Within PET-OMAD-S (machine-learned potential), TaV2B6 (R-3m) is found to have a volume per atom of 8.2 A^3/atom. Within r2SCAN+rVV10, Cs2BiBr5 (Pnma) is found to have a volume per atom of 37.0 A^3/atom. Within r2SCAN, Sr3EuO4 (C2/m) is found to have a volume per atom of 16.9 A^3/atom. Within PET-MAD-S 1.6+D3(BJ) (machine-learned potential), rocksalt strontium oxide (Fm-3m) ((111) biaxial strain, ε = +1%) is found to have a volume per atom of 17.2 A^3/atom. Experimentally, unstrained SrO (Fm-3m) has a volume of 17.19 Å³/atom (298 K, diffraction). Within LDA, thallium antimony telluride (R-3m) is found to have a volume per atom of 31.2 A^3/atom. In the lab, it shows a volume of 32.93 Å³/atom (diffraction). Within r2SCAN+rVV10, RbBrF2 (I4/mcm) is found to have a volume per atom of 21.7 A^3/atom. Na2MnScO3F (P63mc) was studied in r2SCAN+U, where its volume per atom equals 12.1 A^3/atom. Al3PAs2 (I-4m2) was studied in LDA, where its volume per atom equals 21.5 A^3/atom. thallium hexafluorosilicate (Fm-3m) was studied in SevenNet-0 (machine-learned potential), where its volume per atom equals 18.0 A^3/atom. K2CuBi (Amm2) was studied in r2SCAN+rVV10, where its volume per atom equals 33.1 A^3/atom. Within r2SCAN+rVV10, CrCl2·2H2O (C2/m) is found to have a volume per atom of 12.4 A^3/atom. Within LDA, rock-salt ScAs (Fm-3m) (at 15 GPa) is found to have a volume per atom of 17.1 A^3/atom. As measured, ScAs (Fm-3m) at ambient pressure has a volume of 20.39 Å³/atom (diffraction). CaNiGe (Pnma) (spin-unpolarized) was studied in r2SCAN, where its volume per atom equals 17.8 A^3/atom. Within r2SCAN, K2PdH2 (Fdd2) is found to have a volume per atom of 23.9 A^3/atom. Within LDA, gray tin (tin) is found to have a volume per atom of 33.6 A^3/atom. In the lab, Sn (Fd-3m) shows a volume of 34.19 Å³/atom (diffraction). MgHg2MnTe4 (I-42m) was studied in r2SCAN+rVV10, where its volume per atom equals 33.4 A^3/atom. Within LDA, ScAuGe (F-43m) is found to have a volume per atom of 19.3 A^3/atom. As measured, ScAuGe (P63mc) has a volume of 18.34 Å³/atom (diffraction). Cs2NaScH6 (Fm-3m) was studied in r2SCAN+rVV10, where its volume per atom equals 17.8 A^3/atom. Within TPSS, tetragonal strontium carbide (under uniaxial strain of +2% in the [110] direction) is found to have a volume per atom of 19.5 A^3/atom. In the lab, unstrained SrC2 (I4/mmm) shows a volume of 19.09 Å³/atom (diffraction). rocksalt strontium selenide (Fm-3m) was studied in MACE-MPA-0 (machine-learned potential), where its volume per atom equals 31.2 A^3/atom. Measurements on it find a volume of 30.23 Å³/atom (diffraction). HfWC2 (R-3m) was studied in r2SCAN, where its volume per atom equals 11.3 A^3/atom. Within r2SCAN+rVV10, Cs3TlF4 (Pm-3m) is found to have a volume per atom of 25.0 A^3/atom. Within revPBE, ordered Nb0.5Ta0.5 (Pm-3m) is found to have a volume per atom of 18.5 A^3/atom. Within MACE-MPA-0 (machine-learned potential), ordered Ta0.5Nb0.5W (P4/mmm) is found to have a volume per atom of 17.1 A^3/atom. RbCoGe2O6 (P-31m) was studied in r2SCAN+rVV10, where its volume per atom equals 14.0 A^3/atom. elpasolite Cs2NaBiF6 was studied in r2SCAN, where its volume per atom equals 19.2 A^3/atom. When it is measured, the volume is 19.40 Å³/atom (diffraction). 3C-SiC (F-43m) (-2.4% uniaxial strain along [110]) was studied in MS2, where its volume per atom equals 10.1 A^3/atom. In the lab, unstrained SiC (F-43m) shows a volume of 10.35 Å³/atom (diffraction). Within r2SCAN, LiMnPd2 (Fm-3m) is found to have a volume per atom of 14.1 A^3/atom. Tl2Bi2Te3Se (Cm) was studied in PBEsol, where its volume per atom equals 32.4 A^3/atom. Zr3CuAl5 (P-3m1) was studied in r2SCAN, where its volume per atom equals 17.1 A^3/atom. Pd2In3 (P-3m1) was studied in PBEsol, where its volume per atom equals 19.6 A^3/atom. Within r2SCAN+rVV10, Rb4PdS (I41/amd) is found to have a volume per atom of 40.1 A^3/atom.